vdW-DF3-opt1 gives wurtzite boron monophosphide (space group P6₃mc) a volume of 11.6 Å³/atom. Experimentally, BP (F-43m) has a volume of 11.68 Å³/atom (diffraction).
r2SCAN meta-GGA gives Ba2CrRuO6 (space group P63mc) a volume of 13.7 Å³/atom.
r2SCAN+rVV10 predicts that BaCu₂ZrSe₄ (space group I222) has a volume of 26.5 Å³/atom.
r2SCAN meta-GGA predicts that Zr₃Co₂Cu₃ (space group P6̄2m) has a volume of 15.6 Å³/atom.
r2SCAN meta-GGA gives ZrTi₄Se₈ (space group R3̄m) a volume of 21.9 Å³/atom.
r2SCAN meta-GGA gives LaIrSb (space group Pnma) a volume of 23.4 Å³/atom.
vdW-DF2 gives Li₃LuAs₂ (space group P3̄m1) a volume of 18.1 Å³/atom.
r2SCAN meta-GGA predicts that NbPd₂Al (space group P4/mmm) (under an applied pressure of 8 GPa) has a volume of 14.5 Å³/atom.
r2SCAN meta-GGA gives YCoIrSi₂ (space group I4̄m2) a volume of 15.5 Å³/atom.
r2SCAN+rVV10 gives RbErZnS3 (space group Cmcm) a volume of 24.7 Å³/atom.
r2SCAN meta-GGA predicts that LuYCu₂O₄ (space group P3̄m1) has a volume of 14.9 Å³/atom.
DFT (PBEsol) gives Ru₂Co₂Al₇ (space group C2/m) a volume of 13.8 Å³/atom.